First-principles data

* Ag: GGA-PBE electronic DOS in a window of about ±0.2 eV centered on the Fermi energy 0.268 states/eV per atom, mean Fermi velocity ⟨vF⟩ 14.25 10⁵ m/s, Drude plasma energy ħω_p averaged over directions 9.105 eV, ρ × λ (directional average) 8.653 10⁻¹⁶ Ω m² [measured: plasma energy 9.2 eV (optical constants)]
* anatase TiO2 (I41/amd), +2% biaxial strain in the (001) plane, other dimensions held: GW (G0W0@PBE) calculated energy band gap 3.41 eV [measured: unstrained TiO2 (anatase, I41/amd): band gap 3.2 eV]
* InTiTaO6 (P21/c): perturbation theory (r²SCAN) ion-clamped dielectric constant passed to AMSET 5.0
* Cs4UO5 (I4, no. 79): GGA-PBEsol magnetic moment per atom 0.00 Bohr magnetons per atom
* GeP3 (R-3m, no. 166): WC electronic DOS in a window of about ±0.2 eV centered on the Fermi energy 0.217 states/eV per atom
* Co6SnGeSi (P-6, no. 174): MACE-MPA-0 (machine-learned potential) (remark: without LO-TO splitting) highest-frequency Γ mode without LO–TO splitting 362 cm^-1
* Cs4BaU3O12 (R-3m, no. 166): HSE calculated min. direct gap 3.76 eV
* Pb2SSe (P3m1): PET-MAD-S 1.6 (machine-learned potential) bulk modulus B 28 GPa
* Ti3VFe5Al (R-3m): r²SCAN magnetic moment per atom 0.00 Bohr magnetons per atom
* TbMnMoO6 (C2/m, no. 12): a learned potential, on a structure that the potential relaxed and DFT didn't MLIP-relaxed volume (no DFT relaxation) 11.39 A^3/atom, MLIP formation energy (MLIP-relaxed structure, no DFT relaxation) -2.459 eV atom⁻¹, MLIP energy above competing phases (MLIP-relaxed structure, no DFT relaxation) 161 meV per atom
* KAu3Ga2 (P6/mmm): r²SCAN density 9.96 g/cm^3, formation energy with respect to competing phases 65 meV per atom, atomization energy per atom 3.10 eV atom⁻¹, DOS(EF) 0.32 per eV per atom
* TiTaC2 (Pmmn, no. 59), +3% shear strain between [001] and [100]: r²SCAN lowest zone-centre optic mode frequency (negative when imaginary) 115.9 cm^-1
* LuNb2AlC2 (P63/mmc, no. 194): r²SCAN density 7.84 g/cm^3, formation energy with respect to competing phases 47 meV per atom, atomization energy per atom 6.62 eV atom⁻¹, DOS(EF) 0.27 per eV per atom
* ZnFeGe2O6 (C2/c, no. 15): r²SCAN+U density 5.31 g/cm^3, formation energy with respect to competing phases 26 meV per atom
* ordered Cs0.5Li0.5MgBi (P4/nmm, no. 129): HSEsol volume per atom 31.1 A^3/atom
* CsLa(SO4)2 (P21/c, no. 14): r²SCAN heat of formation -2.30 eV atom⁻¹
* NaBa2H5 (I4mm, no. 107): r²SCAN volume per atom 17.4 A^3/atom
* antiperovskite Mg3AsN (Pm-3m, no. 221): r²SCAN electron effective mass m* 0.33 m0
* KSrAs (P-62m, no. 189): r²SCAN density 3.46 g/cm^3, atomization energy per atom 2.68 eV atom⁻¹
* 2H-SnS2, -1.5% biaxial strain in the (0001) plane, other dimensions held: PBE+D3(BJ) mean nearest-neighbor separation 2.566 Å, smallest first-neighbour distance of tin 2.566 Å, longest Sn–neighbour distance in the first coordination sphere 2.566 Å
* NaPb3 (Pm-3m, no. 221): PBEsol, Reuss's bound at 300 K Reuss-averaged bulk modulus at 300 K (PBEsol) 35 GPa
* HfSiC2 (P3m1, no. 156): GGA-PBE θD^el 421.8 K
* CsSb2I7 (Fmm2): r²SCAN+rVV10, averaged at 300 K direction-averaged hole mass 0.42 m0
* LuNiC2 (Amm2, no. 38): r²SCAN+rVV10 calculated energy band gap 0.00 eV